DFT results

r²SCAN shifted to the HSE06 gap predicts that monoclinic double perovskite barium neodymium niobate in C2/m has an index of refraction along b at a wavelength of 589 nm of 2.10, a refractive index at 589 nm in a direction 24° from the a axis of 2.11 and a 589 nm refractive index for polarization 11° off the c-axis of 2.12.

r²SCAN+rVV10 predicts that tetragonal K2YbI4 in I4/mmm has an electron DOS mass m_de of 1.2 m0, an electron effective density of states (Nc) at 300 K of 3.4e+19 cm⁻³, an energy of the next conduction band above the lowest one of 0.02 eV, an effective hole mass for density of states calculations of 34 m0, a valence-band effective DOS at 300 K of 4.9e+21 cm⁻³ and a VB1–VB2 splitting of 0.00 eV.

r²SCAN+U gives rhombohedral TlFe(CO3)2 in R-3 a Weiss constant θ of -94 K.

HSE gives Zr3Ru2Pt in P4/mmm (remark: doubtful) a DOS within ~0.2 eV of E_F of 0.465 states/eV per atom.

WC gives cubic CaMn7O12 (remark: not the ground state; doubtful: it includes the strain energy of another functional's geometry) a formation energy from the elements of -1.88 eV per atom.

r²SCAN with HSE06 band edges gives Li substituting for Mg (Li(Mg)) in trigonal Mg2ZnP2 in P3m1 (Wyckoff position 1a at (0, 0, 0), chemical potentials most favourable to the defect) a defect formation energy E^f for a mid-gap Fermi level of 0.21 eV.

rev-vdW-DF2 gives rhombohedral ordered Ga0.75Al0.25N in R3m (+1.6% strain along [11-20], no Poisson relaxation) a computed lowest direct bandgap of 1.952 eV. Experiment gives Ga0.75Al0.25N (alloy, P63mc) a band gap of 3.95 eV (film, 106 nm, 300 K, spectroscopic ellipsometry).

r²SCAN+rVV10 gives triclinic KCuPu2Cl8 in P-1 an E above hull of 66 meV per atom, a cohesive energy per atom of 4.03 eV per atom, a crystallographic density D_x of 4.49 g/cm³ and a ΔH_f (incl. SOC) of -2.093 eV per atom.